compound; symmetry; case; method; remark; result; measured
Sc2IrAg; P4/mmm; -; r2SCAN; -; formation enthalpy -0.7 eV per atom; -
rhombohedral bismuth ferrite; R3c; under biaxial strain of -1% in the (10-10) plane; PBEsol; -; net magnetic moment μ 0.0 μB per atom; BiFeO3 (perovskite): saturation moment per atom = 0.01 μB (in a saturating field, 5 K, weak ferromagnetism of canted antiferromagnet, epitaxial film, SQUID magnetometry)
amorphous Ta51Ni49; -; -; r2SCAN; "a learned potential made the glass; this method failed its lab check"; "overall thermal conductivity λ at room temperature 5.24 W m-1 K-1; κ_el(300 K) 4.72 W m-1 K-1; κ_lat at room temperature 0.52 W m-1 K-1"; -
monoclinic niobium ditelluride; -; -; optB86b-vdW; -; average volume per atom 26 A^3/atom; volume = 26.20 Å³/atom (diffraction)
tetragonal B1 Cu1 Hg2 Se4; I-4; -; r2SCAN; -; "κ-weighted median phonon MFP (r2SCAN, BTE, 300 K) 19.3 nm; four-phonon (4ph) share of scattering among the phonons responsible for heat transport at room temperature from the Peierls–Boltzmann equation in r2SCAN 28.0 %"; -
triclinic C12H15ClN4O3; P-1; -; r²SCAN+rVV10; -; "average Bader charge of C 0.39 e; average Bader charge of H 0.27 e; average Bader charge of O -1.23 e; average Bader charge of N -1.06 e; average Bader charge of Cl -0.75 e"; -
hexagonal Cr2 Ge1 Te3; P63/mmc; -; r²SCAN+rVV10; -; formation enthalpy -0.2 eV per atom; -
monoclinic Ru1 S1 Sb1; P21/c; at 300 kelvin; r2SCAN; -; "3rd-order/2nd-order force ratio in percent for thermal displacements with classical statistics 12; percentage of the inverse lifetime of heat-carrying phonons due to four-phonon collisions 2; percentage contribution of tunneling to thermal conductivity 0.00"; -
monoclinic strontium yttrium platinum oxide Sr2YPtO6; P21/c; -; r2SCAN; -; "shear modulus μ 61.1 GPa; E 161 GPa; Poisson's ratio ν 0.32; ρ_calc 6.69 g/cm^3; B 149 GPa; universal anisotropy index A^U 0.30"; -
orthorhombic barium holmium iron oxide BaHoFe2O5; Pmma; -; r²SCAN+U; -; "hole mass along the a-axis 3.1 m_e; hole effective mass along the c axis 35 m_e"; -
NaAgInCl6; P312; -; r²SCAN+rVV10; -; "zz component of the In electric-field-gradient tensor in its principal axis system 0.40 ×10²¹ V/m²; In-site field-gradient asymmetry parameter 0.00; In quadrupolar coupling magnitude 7.54 MHz; highest nuclear quadrupole resonance frequency of indium 1.26 MHz; zz component of the Cl electric-field-gradient tensor in its principal axis system -12.4 ×10²¹ V/m²; Cl-site field-gradient asymmetry parameter 0.32"; -
tetragonal MoTi8 intermetallic; I4/mmm; -; r2SCAN; -; density of electronic states g(E) within roughly 0.2 eV on either side of the Fermi level 1.869 states/eV per atom; -